According to r²SCAN+U, Pb2WO5 [C2/m] has a calculated E_g (direct) of 3.60 eV. In the lab, Pb2WO5 (C2/c) shows a band gap of 3.4 eV (powder, UV/Vis reflectance edge).

According to r²SCAN (on a learned potential's structures, which DFT didn't relax again where its forces were small, with any size correction from that potential's own relaxations), Na4Ca4La2O9 [Cmmm] (ion: Na, by: vacancy, directions: 1) has an activation energy for sodium vacancy hopping of 0.77 eV.

According to r2SCAN, KCuCr2S4 [C2] has a formation energy of -1.0 eV/atom.

According to r²SCAN+U, diiron nickel tetraoxide [Pmma] has a calculated E_g (direct) of 2.04 eV.

According to r2SCAN, MgBe2Se3 [Cc] has a calculated energy band gap of 3.9 eV.

At the GW (G0W0 from PBE) level, ordered Sc0.25Al0.75N [P3m1] shows a calculated energy band gap of 4.5 eV.

According to r2SCAN, PtTl [P63/mmc] has a line resistivity at 8 nm linewidth and 300 K (square cross-section, r2SCAN) of 21.4 uOhm cm.

At the PBE level, Cd3HgZn2Se6 [P3m1] (+1.5% (0001) biaxial strain) shows an elastic strain energy of 2.869 meV/atom and an average in-plane stress (tensile positive) of 1.174 GPa.